HoSeClO3 (Pnma, 24 atoms per cell, 293 K, diffraction) | experimental | cell volume 438 Å³